Computed values

LiSeAsS (Pm, monoclinic) by DFT-HSE06 -> theoretical direct band gap 0.497 eV, hole effective mass (harmonic mean over directions) 0.293 m_e, arithmetic mean of the Voigt and Reuss shear moduli 20.92 GPa, Hill-averaged Young's modulus 51.14 GPa, ν (Hill average) 0.223, longitudinal sound velocity vl (polycrystalline) 3.896 km s⁻¹
ZnSrO2 (Cmcm, orthorhombic), on the lattice of BaZnO2 by WC -> theoretical direct band gap 1.494 eV; vs expt.: ZnSrO2 (Pnma): band gap = 3.95 eV (nanostructure, optical absorption edge)
Pb2BaF6 (Immm, orthorhombic) by SCAN -> theoretical direct band gap 5.226 eV
Ba3OS2 (P-3m1, trigonal) by B1WC -> theoretical direct band gap 3.166 eV
Sn2Pb3S2Te3 (R3m, rhombohedral) by DFT-HSE06 -> theoretical direct band gap 0.727 eV
triclinic NbS3, +4.5% shear strain between [100] and [010] by HSE06+D3 -> theoretical direct band gap 1.497 eV, ΔE vs. the undeformed cell 4.365 meV atom⁻¹, shear component of the stress tensor 1.636 GPa; vs expt.: unstrained NbS3 (type II, P21/m): band gap = 0.38 eV (Peierls gap 2Δ of the charge-density-wave state)
Ti5SSe9 (P3m1), on the lattice of Hf5SSe9 by HISS+SOC -> theoretical direct band gap 0.892 eV
MgO (P3m1, trigonal) by M08-HX -> theoretical direct band gap 8.060 eV; vs expt.: MgO (Fm-3m): band gap = 7.8 eV
TaLaBa2O6 (R-3, rhombohedral), at 6 GPa by HSE06@PBE -> theoretical direct band gap 5.702 eV
Al5P2As3 (C2, monoclinic), (100)-oriented surface, 13.3 Å film by DFT-HSE06 -> theoretical direct band gap 1.108 eV
K3InBr4 (I4/mmm), +1.2% biaxial strain in the (001) plane by optB86b-vdW -> theoretical direct band gap 2.547 eV
BiAsS3 (Pnma) by DFT-HSE06 -> theoretical direct band gap 1.644 eV